First-principles data

We ran r2SCAN+rVV10 on monoclinic K3P4F3 (P2/m) and found that its E_hull (compound itself excluded from the hull) is 59 meV/atom.
When trigonal BiIrSe (P-3m1) is calculated with r2SCAN+rVV10, the volume is 24.9 Å3/atom.
We ran DFT (r2SCAN) on tetragonal Zr2TiTe (I-4) and found that its transport spin polarization (negative if minority spins dominate) is 0.0 %, its lowest plasma frequency ωp along any direction is 1.15 eV, its ħω_p (largest principal component) is 1.57 eV, its ρλ product is 39.0 10⁻¹⁶ Ω m², its resistivity–mean free path product along the most favorable axis is 33.6 10⁻¹⁶ Ω m² and its resistivity–mean free path product along the least favorable axis is 57.6 10⁻¹⁶ Ω m².
We ran r2SCAN+D4 on monoclinic Hg2WO4 (C2/c) and found that its volume is 16.1 Å3/atom.
We ran DFT (r2SCAN) on monoclinic Li2SiO3 (Cc) and found that its volume is 9.8 Å3/atom. Experimentally, Li2SiO3 (Cmc21) has a volume of 9.84 Å³/atom (diffraction).
When hexagonal KCuTe (P6_3/mmc) is calculated with r2SCAN+rVV10, the theoretical minimum direct band gap is 1.12 eV.
When Li2ScTa (Pmm2) is calculated with DFT (LDA) (remark: doubtful: the average over energy may be far from the value at the Fermi level itself, and can even change the other way), the near-Fermi-level density of states (DOS, window half-width ≈ 0.2 eV) is 0.745 states/eV per atom.
We ran DFT (r2SCAN) on tetragonal Na2MgSi (P4/nmm) and found that its theoretical minimum direct band gap is 0.78 eV.